DFT results

Calculations on tetragonal NbW2 (I4/mmm) with DFT (r2SCAN) yield a V/N of 16.5 Å3/atom. With DFT (r2SCAN), we obtain for alpha-RuP4 (P21/c) (no spin) a V/N of 15.5 Å3/atom. As measured, RuP4 (P-1) has a volume of 15.44 Å³/atom (diffraction). With DFT (r2SCAN), we obtain for tetragonal LiAg (P4/nmm) (2 + 2 superlattice) a V/N of 16.6 Å3/atom. When LiAg (Pm-3m) is measured, the volume is 15.90 Å³/atom (diffraction). With DFT (r2SCAN), we obtain for TiFe (Pm-3m) a V/N of 12.7 Å3/atom. Experiment gives it a volume of 13.18 Å³/atom (diffraction). With DFT (PBE), we obtain for parascandolaite (KMgF3) (at 3 GPa) a V/N of 13.0 Å3/atom. As measured, KMgF3 (Pm-3m) at ambient pressure has a volume of 12.67 Å³/atom (diffraction). Calculations on Pb3SnZr2O9 (Cmmm) with DFT (PBEsol) yield a V/N of 14.0 Å3/atom. Calculations on Ag11Sb (P-3m1) with DFT (r2SCAN) yield a V/N of 18.0 Å3/atom. Calculations on orthorhombic TlPb2Nb3O10 (Pmc2_1) with DFT (r2SCAN) yield a V/N of 15.0 Å3/atom.